compound  space group  system  functional  remark  result  lab value
CdHgS2  R-3m  -  HSE06  -  computed width of the largest electronic gap close to EF 1.674 eV; computed occupied-unoccupied gap 1.674 eV  -
BaSr2Hf3O9  P4/mmm  -  optPBE-vdW  -  computed width of the largest electronic gap close to EF 3.768 eV; computed occupied-unoccupied gap 3.768 eV  -
ScSi2TaO8  I-4  neutral O vacancy (site 2 of 2), 24-atom cell  M05-2X  -  computed width of the largest electronic gap close to EF 5.495 eV; computed occupied-unoccupied gap 5.495 eV  -
SnGe7Se7Te  Pmm2  neutral Se vacancy (site 4 of 5), 32-atom cell  r²SCAN+SOC  -  computed width of the largest electronic gap close to EF 0.272 eV; computed occupied-unoccupied gap 0.000 eV  -
NaBe4As3  R-3m  neutral oxygen interstitial (O_i), 32 atoms/cell  PBEsol+D3(BJ)  -  computed width of the largest electronic gap close to EF 0.595 eV; computed occupied-unoccupied gap 0.595 eV  -
AcZn2PN4  I-42m  neutral zinc vacancy (VZn), 32 atoms/cell  HSE06  doubtful: a hybrid seldom loses a moment, so this one has probably kept a false state from its start  computed width of the largest electronic gap close to EF 2.971 eV; computed occupied-unoccupied gap 0.000 eV; M_tot per cell 0.000 Bohr magnetons; maximum local spin moment 0.001 Bohr magnetons  -
CsKAgSb  Ama2  neutral potassium vacancy (VK), 32 atoms/cell  r2SCAN  -  computed width of the largest electronic gap close to EF 1.372 eV; computed occupied-unoccupied gap 0.000 eV  -
RuOsTe4  P2/m  neutral tellurium on the osmium site (TeOs), 24 atoms/cell  LC-ωPBE  doubtful: the moment doesn't fit the electron count, so bands are partly filled on this k-mesh  computed width of the largest electronic gap close to EF 0.708 eV; computed occupied-unoccupied gap 0.000 eV; M_tot per cell 0.750 Bohr magnetons; maximum local spin moment 0.290 Bohr magnetons  -
Ba2Ta2O7  Cmcm  -  MGGAC  -  computed width of the largest electronic gap close to EF 3.587 eV; computed occupied-unoccupied gap 3.587 eV  -
AgRhF4  P21/c  palladium on the rhodium site (PdRh), 1-in-4 replacement  DD-r²SCANH  doubtful  computed width of the largest electronic gap close to EF 1.365 eV; computed occupied-unoccupied gap 1.365 eV  -
LaLuSc2O6  Imm2  Cl substituting for O (site 3 of 3), 1 in 18  PBEsol  -  computed width of the largest electronic gap close to EF 3.767 eV; computed occupied-unoccupied gap 0.000 eV  -
ZrSiO4  I41/amd  Be substituting for Si, 12.5% Be  HSE06  -  computed width of the largest electronic gap close to EF 4.736 eV; computed occupied-unoccupied gap 0.000 eV; M_tot per cell 2 Bohr magnetons; maximum local spin moment 0.382 Bohr magnetons  undoped ZrSiO4 (I41/amd): band gap = 7.1 eV (estimate from synchrotron-excited luminescence spectra)
stannite-type Cu2HgSiTe4  -  gold on the copper site (AuCu), 1-in-8 replacement  GW (G₀W₀@r²SCAN)  -  computed width of the largest electronic gap close to EF 0.332 eV; computed occupied-unoccupied gap 0.332 eV  -